Simulation summary

RbZn$_2$VMoO$_8$ in P2$_1$/c
functional: r2SCAN+U
compression modulus: 21 GPa

CaAu$_2$Te$_2$ in P$\bar{3}$m1
functional: rev-vdW-DF2
compression modulus: 38 GPa

CaNiGa$_3$ in I4mm
functional: r²SCAN
compression modulus: 79 GPa

RbCd4P2As in R-3m
functional: WC
compression modulus: 49 GPa

gallium(III) sulfide in Imm2
functional: r²SCAN
compression modulus: 37 GPa
experiment: Ga2S3 (Cc): bulk modulus = 49 GPa (powder, high-pressure X-ray diffraction data of Lai et al.)

AgMg$_2$SnSe$_4$ in I$\bar{4}$2m
functional: r2SCAN+rVV10
compression modulus: 47 GPa

MgVMo$_3$N$_6$ in P6$_3$22
functional: r²SCAN
compression modulus: 259 GPa

Sr$_2$Rh$_4$ZnGe$_3$ in P$\bar{4}$m2
functional: r²SCAN
compression modulus: 117 GPa

Hg$_5$S$_2$SeTe$_2$ in R3m
functional: Stillinger-Weber (force field)
compression modulus: 51 GPa

Cu$_2$PtF$_6$ in C2/c
functional: r2SCAN+rVV10
compression modulus: 63 GPa

ScZnGaSi in Pmmm
functional: r²SCAN
compression modulus: 91 GPa

Sc$_3$Mg$_2$Cu in P4/mmm
functional: r²SCAN
compression modulus: 58 GPa

AlB$_2$PAs$_2$ in Imm2
functional: PET-MAD-S 1.6 (machine-learned potential)
compression modulus: 104 GPa

BaCa$_2$Au$_2$ in Cmc2$_1$
functional: r²SCAN
compression modulus: 30 GPa

Ti$_4$NiIr$_3$ in I4/mmm
functional: r²SCAN
compression modulus: 215 GPa

PdCu$_{12}$Au$_3$ in P4/mmm
functional: r²SCAN
compression modulus: 164 GPa